{"formula": "YAl2", "sg": "Fd-3m", "xc": "r2SCANh", "isotropic shear modulus [GPa]": 71.0, "isotropic Young's modulus [GPa]": 167, "isotropic Poisson's ratio": 0.179, "elastic constant C11 [GPa]": 194, "elastic constant C12 [GPa]": 33.3, "elastic constant C13 [GPa]": 33.3, "lab value": "C11 = 171 GPa"}
{"formula": "beta-dimolybdenum nitride", "xc": "r2SCAN0", "isotropic shear modulus [GPa]": 100, "isotropic Young's modulus [GPa]": 275, "isotropic Poisson's ratio": 0.371, "elastic constant C11 [GPa]": 606, "elastic constant C12 [GPa]": 179, "elastic constant C13 [GPa]": 299, "lab value": "Mo2N (fcc, Fm-3m): Young's modulus = 401 GPa (film, nanoindentation)"}
{"formula": "cubic strontium germanate", "xc": "LAK", "isotropic shear modulus [GPa]": 134, "isotropic Young's modulus [GPa]": 323, "isotropic Poisson's ratio": 0.210, "elastic constant C11 [GPa]": 314, "elastic constant C12 [GPa]": 121, "elastic constant C13 [GPa]": 121}
{"formula": "sillenite-type Bi12O20Ti", "xc": "vdW-DF3-opt2", "isotropic shear modulus [GPa]": 33.0, "isotropic Young's modulus [GPa]": 83.6, "isotropic Poisson's ratio": 0.267, "elastic constant C11 [GPa]": 124, "elastic constant C12 [GPa]": 27.6, "elastic constant C13 [GPa]": 27.6, "lab value": "C11 = 125 GPa (295 K), C12 = 28 GPa (295 K)"}
{"formula": "eulytite (bismuth orthosilicate)", "xc": "vdW-DF3-opt2", "isotropic shear modulus [GPa]": 53.2, "isotropic Young's modulus [GPa]": 126, "isotropic Poisson's ratio": 0.188, "elastic constant C11 [GPa]": 145, "elastic constant C12 [GPa]": 28.6, "elastic constant C13 [GPa]": 28.6}
{"formula": "thenardite-type cadmium orthosilicate", "xc": "LDA", "isotropic shear modulus [GPa]": 44.9, "isotropic Young's modulus [GPa]": 122, "isotropic Poisson's ratio": 0.355, "elastic constant C11 [GPa]": 207, "elastic constant C12 [GPa]": 80.7, "elastic constant C13 [GPa]": 149}
{"formula": "MnP-type nickel monosilicide", "sg": "Pnma, no. 62", "xc": "r2SCAN0", "isotropic shear modulus [GPa]": 102, "isotropic Young's modulus [GPa]": 261, "isotropic Poisson's ratio": 0.277, "elastic constant C11 [GPa]": 328, "elastic constant C12 [GPa]": 182, "elastic constant C13 [GPa]": 92.1, "lab value": "NiSi (Pnma): Young's modulus = 132 GPa (average in polycrystalline thin film)"}
{"formula": "Ta2AlC MAX phase", "sg": "P63/mmc", "xc": "r2SCAN0", "isotropic shear modulus [GPa]": 128, "isotropic Young's modulus [GPa]": 321, "isotropic Poisson's ratio": 0.255, "elastic constant C11 [GPa]": 365, "elastic constant C12 [GPa]": 157, "elastic constant C13 [GPa]": 138, "lab value": "shear modulus = 121 GPa (polycrystal, experiment), Young's modulus = 292 GPa (polycrystal, experiment), Poisson's ratio = 0.2 (211 MAX phase)"}
{"formula": "manganese orthosilicate olivine", "xc": "LDA", "isotropic shear modulus [GPa]": 46.3, "isotropic Young's modulus [GPa]": 125, "isotropic Poisson's ratio": 0.347, "elastic constant C11 [GPa]": 165, "elastic constant C12 [GPa]": 97.5, "elastic constant C13 [GPa]": 95.7, "lab value": "shear modulus = 54.6 GPa (ultrasonic resonance), Poisson's ratio = 0.314 (olivine, single crystal, 298 K, Hill average of single-crystal constants, resonance)"}
{"formula": "α-As2Te3", "sg": "C2/m", "xc": "revTPSS", "isotropic shear modulus [GPa]": 18.9, "isotropic Young's modulus [GPa]": 44.9, "isotropic Poisson's ratio": 0.185, "elastic constant C11 [GPa]": 38.2, "elastic constant C12 [GPa]": 5.7, "elastic constant C13 [GPa]": 6.8}
{"formula": "cesium silver bismuth chloride double perovskite", "xc": "BLYP", "isotropic shear modulus [GPa]": 5.71, "isotropic Young's modulus [GPa]": 15.6, "isotropic Poisson's ratio": 0.364, "elastic constant C11 [GPa]": 24.9, "elastic constant C12 [GPa]": 16.2, "elastic constant C13 [GPa]": 16.2, "lab value": "C11 = 42.8 GPa (single crystal, 293 K, Brillouin light scattering), C12 = 21.2 GPa (single crystal, 293 K, Brillouin light scattering)"}